Simulation summary

formula & system & functional & average volume per atom [A^3/atom] & measured \\
\hline
1T-S2Ta & uniaxial strain ∥ [11-20]: +1.2% & r2SCAN+D3(BJ) & 19.5 & unstrained S2Ta (Fmm2): volume = 35.06 Å³/atom (diffraction) \\